Values from experiment

[experimental] PbO (Pbcm, powder, 298 K): Transition enthalpy per mole of PbO at 298 K, H(Pbcm massicot) minus H(P4/nmm litharge), uncertainty 300 J/mol. Positive means P4/nmm lies lower, so going from Pbcm to P4/nmm releases this heat: value = 1648 J/mol
[experimental] BaTiO3 (Amm2, powder, 206 K): Enthalpy absorbed on heating through the rhombohedral to orthorhombic (Amm2) transition, at 206 K, of Pb-free BaTiO3 (the x = 0 reference for replacing Ba by Pb): value = 37 J/mol